DFT results

Compound, Symmetry, Case, Theory, Remark, Result, measured
monoclinic C4H6, C2/m, "-2.25% biaxial strain in (001), no Poisson relaxation", DFT-LDA, -, total energy per atom referenced to zero strain 1.466 meV per atom; mean in-plane stress (negative in compression) -1.503 GPa, -
Nb3Se4, P63/m, "Pd substituting for Nb, 1 in 12", SOGGA, -, density of states N(E) averaged over approximately EF ± 0.4 eV 0.406 states/eV per atom, -
orthorhombic ytterbium(II) bromide, Pbca, -, r2SCAN+rVV10, -, energy above the convex hull 11 meV per atom; atomization energy per atom 3.91 eV/atom; D_calc 6.44 g/cm3; DFT+SOC formation energy -2.124 eV/atom, -
rhombohedral holmium aluminum borate, R32, substitutional zirconium on the holmium site (ZrHo), HSE06 hybrid DFT, 4f levels left out, (0/+) charge transition level above the VBM 4.59 eV; (0/+) charge transition level below the CBM 2.93 eV; (−/0) charge transition level above the VBM 6.28 eV; (−/0) charge transition level below the CBM 1.25 eV; (2−/−) charge transition level above the VBM 6.74 eV; (2−/−) charge transition level below the CBM 0.79 eV, -
hexagonal Zn3Pt2IrY3, P-62m, -, r2SCAN meta-GGA, -, imaginary dielectric function ε2 (interband only) at 3 eV 13; imaginary dielectric function ε2 (interband only) at 5 eV 6.7, -
Ag2Al, Cm, -, r2SCAN meta-GGA, -, imaginary dielectric function ε2 (interband only) at 3 eV 10; imaginary dielectric function ε2 (interband only) at 5 eV 3.7, -
orthorhombic Co2MgB6, Immm, -, r2SCAN meta-GGA, -, mean net atomic charge of Mg from Bader analysis 1.72 e; mean net atomic charge of Co from Bader analysis 0.27 e; mean net atomic charge of B from Bader analysis -0.37 e, -
rock-salt TiC, Fm-3m, -, r2SCANh, -, atomic volume 10.1 Å³/atom, volume 10.13 Å³/atom (diffraction)
cubic Cu4TiMg, F-43m, using the MgHfCu4 cell parameters, optPBE-vdW, -, lowest optical-branch frequency at the BZ center (negative for an imaginary mode) 74.02 cm^-1, -
triclinic TiZr3Yb4O12, P-1, -, r2SCAN meta-GGA, -, D_calc 8.01 g/cm3; decomposition energy (negative if stable) 3 meV per atom; atomization energy per atom 6.75 eV/atom; DOS at EF 0.22 per eV per atom, -
β′-ZnCu, -, -, r2SCAN meta-GGA, -, modulus of elasticity in shear 40.8 GPa; Young's modulus E 111 GPa; Poisson's ratio (μ) 0.36; D_calc 8.61 g/cm3; hydrostatic bulk modulus 136 GPa; universal anisotropy index A^U 12, "shear modulus 36.9 GPa (298 K, Hill average of single-crystal elastic constants, ultrasonic), Poisson's ratio 0.356 (298 K, adiabatic, Hill average of single-crystal elastic constants, ultrasonic), density 8.32 g/cm³ (zhanghengite, calculated from X-ray cell), bulk modulus 116.2 GPa (from measured elastic constants); ZnCu (bcc): Young's modulus 98.067 GPa (polycrystal)"
orthorhombic Ni3ZrSc2, Cmmm, -, r2SCAN meta-GGA, -, B0 121 GPa, -
tetragonal TaScSr2O6, P4/mmm, using the Ba2ScTaO6 cell parameters, HSE06 hybrid DFT, -, calculated Eg 4.53 eV, -
trigonal HoLi3Sb2, P-3m1, "substitutional europium on the holmium site (EuHo), at the allowed chemical potentials that minimize its formation energy", r2SCAN with HSE06 band edges, "further charges may be stable; Its formation energy is below zero at every Fermi level, so either the crystal takes up this defect in bulk, or a competing phase that would limit it isn't listed", formation energy E_f of the defect with charge -1 for a Fermi level at the top of the valence band -0.18 eV, -
tetragonal GaIr2BaAs, I4mm, -, r2SCAN meta-GGA, -, atomic volume 21.3 Å³/atom, -
orthorhombic BiCu3O8Se2I, Pmmn, -, r2SCAN+rVV10, -, elastic stiffness C11 112 GPa; elastic stiffness C12 66.0 GPa; elastic stiffness C13 33.9 GPa; elastic stiffness C22 124 GPa; elastic stiffness C23 38.6 GPa; elastic stiffness C33 80.5 GPa, -
tetragonal AuTi2, I4/mmm, -, DFT-LDA, -, density of states N(E) averaged over approximately EF ± 0.2 eV 0.494 states/eV per atom; ⟨vF⟩ 3.888 10⁵ m/s; Hill shear modulus 53.50 GPa; VRH-averaged elastic modulus E 144.7 GPa; elastic tensor component C11 238.0 GPa; elastic tensor component C12 93.32 GPa, -
Ba on Si(111), -, -, r2SCAN with HSE06 band edges, -, φBn 0.38 eV; φBp 0.74 eV, -
rhombohedral Mg4Te3Se, R3m, holes in the valence band, r2SCAN with spin–orbit coupling, -, Seebeck coefficient at 600 K and a carrier concentration of 1e+18 cm⁻³ 554 μV/K; Seebeck coefficient at 600 K and a carrier concentration of 1e+19 cm⁻³ 358 μV/K; Seebeck coefficient at 600 K and a carrier concentration of 1e+20 cm⁻³ 181 μV/K; Seebeck coefficient at 600 K and a carrier concentration of 1e+21 cm⁻³ 91 μV/K, -
monoclinic Ba2P3, P21/c, -, r2SCAN+rVV10, -, bulk/shear modulus ratio 1.85; P-wave velocity VP 3.97 km s⁻¹; transverse acoustic velocity 2.23 km s⁻¹; Debye-averaged speed of sound 2.48 km s⁻¹; TD 242 K; lower limit of lattice thermal conductivity 0.51 W/(m·K), -
LaPt2B, P6222, -, PBEsol with spin–orbit coupling, -, resistivity temperature coefficient α at 300 K 0.36 % per K; resistivity ρ at T = 77 K 12 μΩ·cm; resistivity of a 8 nm nanowire along the most favorable of the three axes at 300 K 59 μΩ·cm; current-weighted carrier mean free path ℓ (300 K) 5.1 nm; Drude momentum relaxation time at 300 K 13 fs; electronic contribution to the thermal conductivity at 300 K (Wiedemann–Franz law) 12 W/(m·K), -
Fm-3m GeTe (111) on P63mc ZnS (10-10) [4H polytype], -, -, r2SCAN+rVV10, -, work of separation (WoS) 0.441 J/m2; minimum atom–atom distance between film and substrate 2.42 Å; interfacial dipole energy -0.662 eV, -
rhombohedral Ge2Si2C, R3m, "(0001) biaxial strain, ε = +2.4%", r2SCAN meta-GGA, -, lowest optical-branch frequency at the BZ center (negative for an imaginary mode) 56.70 cm^-1, -
tetragonal PdNiLaAs2, I-4m2, "(110) biaxial strain, ε = +0.5%", r2SCAN meta-GGA, -, density of states N(E) averaged over approximately EF ± 0.2 eV 0.374 states/eV per atom; total energy per atom referenced to zero strain 0.429 meV per atom; mean in-plane stress (negative in compression) 0.707 GPa, -